Simulation summary

Formula, Space group, System, measured, Theory, Result
RhRu, "P3m1, No. 156", -, -, PBEsol, "N(E) within ~0.2 eV of E_F 1.042 states/eV per atom; mean carrier speed at the Fermi energy 4.748 10⁵ m/s; orientationally averaged unscreened plasma frequency 7.750 eV; ħω_p,ab 8.375 eV; ħω_p,c 6.315 eV; direction-averaged ρλ 4.985 10⁻¹⁶ Ω m²"
yttrium oxytelluride, "I4/mmm, No. 139", -, -, PBE, calculated band gap E_g 1.1 eV
rock-salt burnt lime, "Fm-3m, No. 225", -, "shear modulus 81 GPa, Young's modulus 200 GPa (ceramic), C11 224 GPa (lime, single crystal, 298 K), C12 60 GPa (lime, single crystal, 298 K), C44 81 GPa (NaCl type, single crystal, 298 K)", PBEsol, Hill-averaged shear modulus G_H 80.29 GPa; VRH-averaged elastic modulus E 195.7 GPa; C11 229.4 GPa; C12 59.28 GPa; C44 77.27 GPa
orthorhombic NiGe, Pnma, -, volume 13.40 Å³/atom (diffraction), PBEsol, atomic volume 13 Å^3/atom
cadmium indium telluride, "I-42m, No. 121", -, -, r2SCAN+rVV10, E_form -0.5 eV per atom
LiAuS, "Cmcm, No. 63", -, -, r2SCAN+rVV10, min ω_opt(Γ) 53 1/cm; frequency of the highest optical mode at the Γ point (LO–TO splitting included) 477 1/cm
lithium zirconium nitride, "P-3m1, No. 164", "+1.6% (0001) biaxial strain, out-of-plane dimension fixed", -, GW (G0W0 from PBEsol), calculated smallest direct gap 3.473 eV
Mg2FeGa3S8, "Imm2, No. 44", -, -, r2SCAN, net magnetic moment μ 0.0 μB/atom